First-principles data

Crystal & Space group & System & measured & Functional & Remark & Result \\
\hline
K$_2$HgF$_5$ & P4/mmm, #123 & - & - & PET-MAD-S 1.6 (machine-learned potential) & - & volume 19 Å³/atom \\
Ba$_3$Zn$_5$ & P6$_3$/mmc, #194 & - & - & DFT (r2SCAN) & - & elastic constant (C11) 46.7 GPa; elastic constant (C12) 23.4 GPa; elastic constant (C13) 21.5 GPa; elastic constant (C33) 60.8 GPa; elastic constant (C44) 14.8 GPa \\
Zr5Rh2In4 & Pbam & - & - & DFT (r2SCAN) & - & magnetic moment 0.0 μB/atom \\
hexagonal erbium(III) hydride & - & - & - & r²SCAN with spin–orbit coupling & The undoped crystal's own electrons and holes change the coefficient by 10 μV/K or more up to 10¹⁹ per cm³ at 300 K, up to 10²⁰ at 600 K and up to 10²⁰ at 900 K, and the second set's often at heavier doping and lower temperature too. Those values hang on the gap, and on giving electrons and holes the same relaxation time. r2SCAN can close a real gap. In the DFT code and without spin-orbit coupling, HSE06 gives these bands a gap of 0.15 eV & undoped Seebeck coefficient (300 K) 6 μV/K; undoped Seebeck coefficient (600 K) 9 μV/K; undoped Seebeck coefficient (900 K) 10 μV/K \\
magnesium selenate & Pnma, #62 & - & - & r²SCAN shifted to the HSE06 gap & - & refractive index at long wavelengths 1.69; electronic permittivity 2.87; refractive index at 589 nm 1.71; birefringence at long wavelengths 0.026; birefringence at 589 nm 0.026; Abbe number 56 \\
La2IrS & R-3m & - & - & r²SCAN+rVV10 & - & states at the Fermi level per eV per atom of its element (La 5d) 0.77; states at the Fermi level per eV per atom of its element (La 4f) 0.078; states at the Fermi level per eV per atom of its element (Ir 5d) 0.081; states at the Fermi level per eV per atom of its element (S 3p) 0.16 \\
La$_3$YO & Pm$\bar{3}$m, #221 & - & - & MACE-MPA-0 (machine-learned potential) & - & shear modulus (Hill average) 31.25 GPa; Young's modulus (Hill average) 78.67 GPa; elastic constant C11 80.79 GPa; elastic constant C12 41.03 GPa; elastic constant C44 42.33 GPa; highest zone-centre vibration of the computed cell 262.7 cm⁻¹ \\
Ti$_2$NiAl$_3$ & Cmmm, #65 & - & - & EAM (force field) & doubtful: it relaxed to a cell whose proportions differ from the given one's by over 8% & volume 16 Å³/atom \\
LiB$_6$N$_4$ & P$\bar{3}$m1, #164 & - & - & DFT (r2SCAN) & - & density 2.08 g/cm³; cohesive energy 6.17 eV/atom \\
silver indium diselenide & R$\bar{3}$m, #166 & (0001) slab, terminated by half a plane of Ag over Se & - & DFT (r2SCAN) & - & work function 4.3 eV \\
alpha-quartz GeO2 & P3121 & P on Ge's site next to a vacancy of Ge & - & hybrid DFT (HSE06) & P_Ge–v_Ge(-3) may not be converged; P_Ge–v_Ge can rearrange into a lower defect; v_Ge(-4) may not be converged; v_Ge can rearrange into a lower defect & binding energy (positive if they attract) (P_Ge(+1) + v_Ge(-4) → P_Ge–v_Ge(-3)) 2.76 eV \\
Immm Na2PtO2(011) on P63mc ZnO(10-10) & - & - & - & r²SCAN+rVV10 & - & work of separation 1.57 J/m²; shortest distance across 2.12 Å; interface dipole -3.11 eV \\
lithium orthogermanate & Cmcm, #63 & $\mathrm{V_{Li}}$ center, 8g site at (0.15, 0.27, 0.25), under growth conditions most favorable to the defect & - & r²SCAN with HSE06 band edges & further charges may be stable & formation energy with Fermi level in mid gap -0.06 eV \\
1T-iridium ditelluride & - & - & plasma energy = 4.84 eV (single crystal, in the basal plane, 300 K, reflectance) & r²SCAN+rVV10 & - & plasma frequency 5.02 eV; rms Fermi velocity 6.44 ×10⁵ m/s; resistivity times mean free path 13.4 ×10⁻¹⁶ Ω m²; lowest plasma frequency 3.97 eV; highest plasma frequency 5.47 eV; resistivity times mean free path along best axis 11.3 ×10⁻¹⁶ Ω m² \\
YPd$_3$ deposited on 6H-SiC(000$\bar{1}$) & - & - & - & r²SCAN with HSE06 band edges & this method failed its lab check & electron barrier 0.50 eV; hole barrier 2.41 eV \\
Ta3VCr7Al & P3m1 & - & - & DFT (r2SCAN) & - & plasma frequency 3.12 eV; rms Fermi velocity 2.73 ×10⁵ m/s; resistivity times mean free path 15.2 ×10⁻¹⁶ Ω m²; lowest plasma frequency 2.99 eV; highest plasma frequency 3.38 eV; resistivity times mean free path along best axis 11.5 ×10⁻¹⁶ Ω m² \\